Computed values

Crystal; Space group; System; Functional; Remark; Calculated electronic band gap [eV]; measured
GaYBa2S5; P-1; -; HSE06; -; 2.98; -
Sb2S2Te; -; sheet, two layers, parallel, S over Te; HSE12s; -; 1.37; -
MgTiTe; P3m1; -; r2SCAN+rVV10; -; 0.00; -
C14H12BrNO; P-1; -; HSE06; -; 2.79; -
GaBP2; P-4m2; uniaxial strain ∥ [100]: +1.6%; HSE06; -; 1.23; -
GaCuSiSe4; I-4; -; HSE06; -; 2.66; -
CuBi3O6; P2/m; -; HSEsol; -; 1.40; -
AgYCaSrSe4; P2/m; -; MS0; -; 1.37; -
Pb4SnS3Se2; I4/mmm; -2% uniaxial strain along [110]; HSE06; -; 0.40; -
MoZn4In7Sn4Sb15Br; P1; -; HSE06; -; 0.29; -
Ga2Al3InN6; Cm; +3% (001) biaxial strain, out-of-plane dimension fixed; r2SCAN; -; 2.45; -
CuMoO4-III; P-1; +2% biaxial strain in the (001) plane, other dimensions held; PBEsol; -; 0.00; -
NiCo4RhCu2; P4/mmm; -; HSE06; -; 0.00; -
In5Cs9Si7O26; P1; -; r2SCANh; -; 1.84; -
Rb3InAs2; Ibam; -; HSE06; -; 1.06; -
Ga3Al2AsNP3; C2221; -; HSE06; -; 1.91; -
tantalum disilicide (TaSi2); I4/mmm; -; r2SCAN; -; 0.00; TaSi2 (P6422): band gap 0 eV (a metal, no gap)
W2ErTbN6; C2/c; -; HSE06; 4f levels left out; 3.37; -
FeMnBr4; C2/m; -; HSE06; -; 3.19; -
BeHgTe2; I-42d; -; HSE06; -; 1.83; -
Rh3Mg; I4/mmm; -; r2SCAN; -; 0.00; -
(In0.75Lu0.25)2O3; Ia-3; random substitutional alloy; HSE06; -; 3.28; -
Be27PoS26; P3m1; -; r2SCAN; -; 2.94; -
cubic perovskite strontium metasilicate; -; uniaxial strain ∥ [110]: -0.8%; RS-DDH; -; 5.44; -